formula; space group; case; measured; method; remark; result
tetragonal Al2LiY3; P4/mmm; -; -; PET-MAD-S 1.6 (machine-learned potential); -; bulk modulus B0 43 GPa
SiC(110) (F-43m)/BaSnF6(11-20) (R-3); -; -; -; r²SCAN+rVV10 with HSE06 band edges; -; "valence band offset (film relative to the substrate) 5.72 eV; conduction band offset (film relative to the substrate) 0.19 eV"
monoclinic Cs3Cu2P2Rb; Pm; -; -; PET-MAD-S 1.6 (machine-learned potential); -; lowest Γ-point phonon frequency excluding acoustic modes (imaginary reported as negative) 43.95 cm⁻¹
NbIr3(110) (Pm-3m)/Bi2O2Se(103) (I4/mmm) interface; -; -; -; r²SCAN+rVV10; this method failed a lab check: work of separation; ideal work of separation 2.41 J m-2
Ni2TiO4; Fd-3m; -; -; r²SCAN+U; -; "Ni phonon band center 228 cm⁻¹; Ti phonon band center 363 cm⁻¹; O phonon band center 440 cm⁻¹"
rhombohedral Ni2RhSc4; R-3m; -; -; DFT-r2SCAN; -; "Sc 3d contribution to N(EF) in states per eV per Sc atom 0.43; Ni 3d contribution to N(EF) in states per eV per Ni atom 0.26; Rh 4d contribution to N(EF) in states per eV per Rh atom 0.10"
rhombohedral Cd4HgTe5; R3m; -; -; r²SCAN+rVV10; -; "highest lattice vibrational frequency 164 cm⁻¹; highest LO phonon frequency at Γ 164 cm⁻¹; centroid of the phonon DOS 97 cm⁻¹; Debye temperature θD from the average phonon frequency 187 K; largest phonon band gap 0 cm⁻¹; energy of zero-point lattice vibrations 18.1 meV atom⁻¹"
TiTa8; I4/mmm; -; -; DFT-r2SCAN; -; atomic volume 17.9 Å³ per atom
kalistrontite (K2O8S2Sr); -; -; -; diffusion Monte Carlo on cohesion (with LDA's fixed nodes); -; E_coh (DMC) 4.63 eV per atom
tetragonal CuInNb; I4mm; -; -; DFT-r2SCAN; -; "shear modulus 64.8 GPa; Young's modulus of elasticity 168 GPa; Poisson coefficient 0.30; mass density 8.95 g/cc; incompressibility K 140 GPa; universal anisotropy index (5G_V/GR + KV/KR − 6) 0.66"
monoclinic CdSe2Zn; Cm; -; -; r²SCAN + SOC; -; "intrinsic thermopower along the most conductive direction at 900 K -475 μV K⁻¹; Seebeck coefficient α without doping (second most conductive axis, T = 900 K) -552 μV K⁻¹; Seebeck coefficient α without doping (third most conductive axis, T = 900 K) -536 μV K⁻¹"
orthorhombic AlCuF6K; Pnma; -; -; r²SCAN shifted to the HSE06 gap; -; "direct absorption onset at α = 1 μm⁻¹ 4.82 eV; calculated E_onset − Eg 0.07 eV; direct absorption onset at α = 10 μm⁻¹ 6.17 eV; optical absorption coefficient for vertical transitions at a wavelength of 589 nm 0.00 per μm; limiting efficiency of a 0.5-micrometre-thick solar cell based on the direct absorption spectrum 0.0 %"
rhombohedral In6MoO12; R-3; n-type conduction; -; r²SCAN + SOC; -; "(PF/τ)_max (300 K) 10 ×10¹⁰ W/(m K² s); (PF/τ)_max (600 K) 11 ×10¹⁰ W/(m K² s); (PF/τ)_max (900 K) 10 ×10¹⁰ W/(m K² s)"
tetragonal AlCu2InTe4; I-4; (101) slab, top layer Te, then In, from the bulk band edges; -; DFT-HSE06; -; E_vac − E_VBM 5.27 eV
rhombohedral Cu2GaPdSc4; R-3m; -; -; PET-OMAD-S (machine-learned potential); -; "second-order elastic constant C44 38.34 GPa; Poisson's ratio from the Hill-averaged bulk and shear moduli 0.306; speed of sound (longitudinal, polycrystalline) 5.080 km/s; S-wave velocity of the polycrystalline material 2.684 km/s; θD from elastic constants 346.0 K"
LiLaGe2; Pnma; -; a = 7.84 Å (single crystal, 200 K, single-crystal X-ray diffraction, on the paper's own axes); DFT-r2SCAN; -; "lattice parameter along the a axis 7.892 angstrom; lattice parameter b 4.014 angstrom; lattice parameter c 10.92 angstrom"
monoclinic CdF2H6N2; C2/m; -; -; r²SCAN+rVV10; -; "effective mass of electrons at an angle of 4° to the normal of the (100) plane 0.37 m0; me* at 4° from c 0.52 m0; electron effective mass along b 0.55 m0"
orthorhombic InS5Sr2Ti; Cmc2_1; -; -; DFT-r2SCAN; -; "Pugh's ductility index (B/G) 1.74; longitudinal wave speed cL 4.69 km/s; transverse elastic wave velocity vt 2.68 km/s; mean sound velocity vm 2.97 km/s; Debye characteristic temperature 310 K; lower limit of lattice thermal conductivity 0.69 W m⁻¹ K⁻¹"
rhombohedral KNbO3; R3m; -; -; DFT-r2SCAN; -; "K 3p orbital occupancy per atom 6.0; centre of gravity of the occupied K 3p states with respect to the top of the valence band -11.12 eV; Nb 4d orbital occupancy per atom 2.6; centre of gravity of the occupied Nb 4d states with respect to the top of the valence band -3.49 eV; O 2p orbital occupancy per atom 4.9; centre of gravity of the occupied O 2p states with respect to the top of the valence band -2.16 eV"
tetragonal AgCaNiSi2; I-4m2; constrained to the CaNiCuSi2 lattice; -; PET-OMat-S (machine-learned potential); -; lowest Γ-point phonon frequency excluding acoustic modes (imaginary reported as negative) 130.3 cm⁻¹
CsTlRuF6; Imm2; -; -; DFT-r2SCAN; -; largest sphere-integrated spin magnetic moment 1.15 μB
Li2O2; C2/m; N on O's site; -; r²SCAN with HSE06 band edges; -; "0–0 transition energy for hole capture starting from charge state -1 3.66 eV; Franck-Condon shift dFC for capture of a hole by a center of charge -1 1.57 eV; avg. phonon energy (h⁺ capture at q = -1) 85 meV; lower-bound Huang-Rhys factor for capture of a hole by the defect with charge -1 18.5; classical NMP hole-capture barrier (initial charge state -1) 0.69 eV; PL peak position for radiative hole capture by the -1 charge state 2.09 eV"
trigonal As2CaMg2; P-3m1; Al on the Mg site (Al_Mg), in the growth limit that most favours this defect; -; r²SCAN with HSE06 band edges; -; energy of defect formation with the Fermi level at the gap centre 0.11 eV
rhombohedral In3Se4; R-3m; -; -; r²SCAN+rVV10; -; "hyperbolic window width 0.81 eV; mean interband ε″ (800–2500 nm) 5.5"